Compound	Symmetry	Case	Method	Remark	Result	measured
hafnon (hafnium silicate)	-	[001] axis strained uniaxially by +1.5%	SevenNet-l3i5 (machine-learned potential)	without LO-TO splitting	maximum zone-center phonon frequency (no LO-TO splitting) 953 cm^-1	unstrained HfSiO4 (I41/amd): highest zone-centre phonon = 1022 cm⁻¹ (powder, Raman spectroscopy)
orthorhombic Nb2Mo3Si	Cmmm, #65	-	PET-OMat-S (machine-learned potential)	-	formation energy per atom -0.12 eV/atom	-